DFT (r2SCAN) predicts that Ni1 Si3 Sr1 (I4mm) has a phonon energy below which half of the resistivity at 77 K lies of 18 meV.
DFT (r2SCAN) predicts that Ga1 In3 N6 Sc2 (P3m1) (remark: doubtful) has a hole mass (harmonic mean over directions) of 0.500 m_e.
DFT (r2SCAN) gives a (0001)-oriented surface of Ba3 Ga1 N3 (P6$_3$/m) a surface ionization energy of 2.84 eV.
r²SCAN+rVV10 predicts that L10 FePt has a volume of 13.8 Å³/atom. In experiments on it, the volume is 13.80 Å³/atom (diffraction).
DFT (r2SCAN) gives Al4 Ca2 Sn1 Zn3 (P$\bar{4}$m2) a reflectance (450 nm) of 65 %, a reflectance (550 nm) of 58 %, a reflectance (633 nm) of 59 % and a reflectance (650 nm) of 58 %.
DFT (r2SCAN) predicts that In2 Mg3 Se6 (C2/m) has an energy of formation of -1.05 eV/atom.
MACE-MPA-0 (machine-learned potential) gives C6 Hf3 Si2 W1 (P3m1) (remark: without LO-TO splitting) a top optical phonon of 747 cm-1.
DFT (r2SCAN) predicts that Sn3HfO8 (C2/m) has a lowest optical phonon at the zone centre (negative if imaginary) of 97.29 cm⁻¹, a mean lattice thermal conductivity at 300 K of 27.35 W/(m K) and a mean lattice thermal conductivity at 300 K with a single isotope of each element of 28.12 W/(m K).
DFT (r2SCAN) predicts that Au1 Ge1 Sr1 (P6$_3$/mmc) has a volume of 25.5 Å³/atom.
hybrid DFT (HSE06) predicts that Gd1 Te2 (P4/nmm) (+2% uniaxial strain along [001], other dimensions held) has a spin polarisation near the Fermi level of 11.62 % and a largest spin moment on one atom of 6.896 μB.
r²SCAN+rVV10 with HSE06 band edges gives Cmcm InBr(010) on F-43m InP(110) a valence offset (film less substrate) of 0.441 eV and a conduction offset (film less substrate) of 0.365 eV.
r²SCAN+U and HSE06 predicts that Ga1 Mn1 Mo1 O6 (P4$_2$nm) has a largest shear thickness coupling k2 of 0.2 %, a largest clamped film e31f of 0.32 C/m² and a largest harvesting figure of 0.42 GPa.
r²SCAN with HSE06 band edges predicts that carbon on the phosphorus site in Hg1 Mg1 P4 Si2 (I$\bar{4}$) (in the growth that favours it most) (remark: further charges may be stable) has a formation energy with Fermi level in mid gap of 2.23 eV.
DFT (r2SCAN) gives Zr2Pd4Cu3 (C2/m) an elastic constant (C46) of 7.7 GPa.
DFT (r2SCAN) predicts that Ca3 P4 (Fdd2) (remark: signs depend on the cell's orientation) has an electrons' part of the Pockels coefficient (r51) of -0.67 pm/V, an electrons' part of the Pockels coefficient (r33) of -0.11 pm/V, an electrons' part of the Pockels coefficient (r13) of -0.51 pm/V, an electrons' part of the Pockels coefficient (r23) of 1.50 pm/V and an electrons' part of the Pockels coefficient (r42) of 1.60 pm/V.
r²SCAN+rVV10 predicts that CsCl-type CoSi (Pm-3m) (+2.25% shear strain between [001] and [110]) has a density of states within about 0.2 eV of the Fermi level of 0.519 states/eV per atom, a mean Fermi velocity of 2.546 10⁵ m/s, a spin polarisation near the Fermi level of -66.63 %, a largest spin moment on one atom of 0.949 μB, an energy relative to the unstrained cell of 1.641 meV/atom and a shear stress of 2.267 GPa.
DFT (r2SCAN) gives Al1 Ca1 Pt2 Sn1 (P4/nmm) a unscreened plasma energy of free electrons of 4.53 eV, a least unscreened plasma energy over polarisations of 3.42 eV, a lowest plasmon of 14.18 eV, a plasmonic quality −ε1/ε2 at 633 nm of 1.1, a sunlight absorbed by an opaque piece of 34 % and a daylight through a 10 nm film of 44 %.
DFT (r2SCAN) predicts that Ru1 Sb1 Ta1 (F$\bar{4}$3m) (at 300 K) has a cubic forces at classical thermal displacements percent of harmonic of 11, a four phonon percent of heat carrying phonons scattering of 3 and a tunnelling percent of conductivity of 0.00.
BLYP gives antifluorite Na$_2$Te a volume of 34.0 Å³/atom. In experiments on it, the volume is 32.60 Å³/atom (diffraction).
derived from HSE06, and from the study of a defect (r²SCAN, against HSE06's band edges, with one trapped carrier's self-interaction removed) predicts that lithium on the zinc site in zincite (ZnO) has a distance of the dopant's acceptor level from the nearer band edge of 0.37 eV.
hybrid DFT (HSE06) predicts that Ce2 La1 N4 Y1 (P2/m) has a calculated band gap of 0.00 eV.
r²SCAN+SOC predicts that CB electrons in Ba2 S2 Se2 Sn1 (P2$_1$/m) has a highest power factor over relaxation time (with a coefficient of at least 100 microvolt per K, 300 K) of 3.4 ×10¹⁰ W/(m K² s).
HSE06+D3 predicts that a sheet of CdAt2 (R-3m) (4 layers) has a mean distance to the nearest neighbour of 3.086 Å, a height between the outermost atoms of 25.05 Å and a mean spacing of the layers of 7.163 Å.
SevenNet-l3i5 (machine-learned potential) predicts that Ag2 Sr1 Zn1 (R3m) has an elastic constant C44 of 12.31 GPa, a Poisson's ratio (Hill average) of 0.368, a longitudinal speed of sound in a polycrystal of 3.159 km/s, a transverse speed of sound in a polycrystal of 1.445 km/s and an elastic Debye temperature of 166.3 K.